Compound; Space group; System; Theory; Remark; Result; lab value
Te4 Ti5; I4/m; -; r²SCAN, at 300 K with vibrations; -; vibrationally corrected r²SCAN volume at 300 K 22.04 Å3/atom; volume 21.65 Å³/atom (diffraction)
3C-SiC; F4̄3m; +0.5% (110) biaxial strain; DFT (r2SCAN); -; "ρ 3.194 g/cm^3; average nearest-neighbor distance 1.889 angstrom; shortest center-to-vertex distance in the Si coordination polyhedron 1.889 angstrom; maximum first-shell bond length around silicon 1.894 angstrom; out-of-plane strain normal to (110) -0.131 %"; unstrained SiC (β, F-43m): density 3.2 g/cm³ (powder)
Li4 Mn3 S8 V1; R3̄m; -; DFT (r2SCAN); -; E_f -1.20 eV/atom; -
LiGaSi; F-43m; -; HSE06 with spin–orbit coupling; -; "intrinsic Seebeck coefficient at 300 K with DOS scattering 356 μV/K; intrinsic Seebeck coefficient at 600 K with DOS scattering 179 μV/K; intrinsic Seebeck coefficient at 900 K with DOS scattering 150 μV/K"; -
Al3 Pd1 Zr2; P6₃/mmc; Li-on-Pd substitution (Li(Pd)), 1 out of 6; PET-OMAD-S (machine-learned potential); -; substitution energy 1.99 eV; -
Mg2RhSi2; C2/m; -; DFT (r2SCAN); -; "reflectivity at 450 nm 47 %; reflectivity at 550 nm 44 %; reflectivity at 633 nm 50 %; reflectivity at 650 nm 51 %"; -
F6 Mg1 Mn1 Ni1; P3̄1c; -; r²SCAN+U; -; "EFG Vzz (F) -6.74 ×10²¹ V/m²; EFG asymmetry parameter η at the F site 0.81"; -
C7H7NO5S; P-1; -; r²SCAN+rVV10; -; "electron DOS mass mde 6.3 m_0; effective density of states at the conduction band edge at 300 K 3.9e+20 per cm³; spacing of the two lowest CBs 0.07 eV; hole mass 5.3 m_0; mh* (DOS) 7.6 m_0; hole effective density of states (Nv) at 300 K 5.3e+20 per cm³"; -
RuO2; Pa-3; -; SevenNet-l3i5 (machine-learned potential); -; E_f -0.92 eV/atom; RuO2 (P42/mnm): formation enthalpy -72.8 kcal/mol (298 K)
olivine-type CaYGaO₄; Pnma; -; DD-r²SCANH with spin-orbit coupling; -; energy by which the lowest direct gap exceeds the band gap with the DD-r2SCANH functional 0.00 eV; -
SrPdIn4; P21/m; Ni substituting for Pd, 1 in 4; SOGGA; doubtful: it includes the strain energy of another functional's geometry; substitution energy 0.80 eV; -
Bi2 Ga1 La5; Pbam; -; r²SCAN+rVV10; -; total DOS at the Fermi energy calculated with SOC 0.80 per eV per atom; -
Se7 Sn5; C2/m; -; SevenNet-l3i5 (machine-learned potential); -; average volume per atom 28.4 Å3/atom; -
Ba2 O7 V2; P1̄; electrons; HSE06 with spin–orbit coupling; The electrons are so heavy that they may hop rather than move in bands, which the calculation assumes; "Seebeck coefficient (1e+18 cm⁻³ doping, 600 K) -790 μV/K; Seebeck coefficient (1e+19 cm⁻³ doping, 600 K) -591 μV/K; Seebeck coefficient (1e+20 cm⁻³ doping, 600 K) -393 μV/K; Seebeck coefficient (1e+21 cm⁻³ doping, 600 K) -194 μV/K"; -
F6 Li1 Pu1 Rb2; Fm3̄m; -; DFT (r2SCAN); -; E_f -3.42 eV/atom; -
As2 Ir2 Sr1; I4/mmm; -; DFT (r2SCAN); -; "Sr 4d contribution to N(EF) in states per eV per Sr atom 0.44; Ir 5d contribution to N(EF) in states per eV per Ir atom 0.35; As 4s contribution to N(EF) in states per eV per As atom 0.039; As 4p contribution to N(EF) in states per eV per As atom 0.27"; -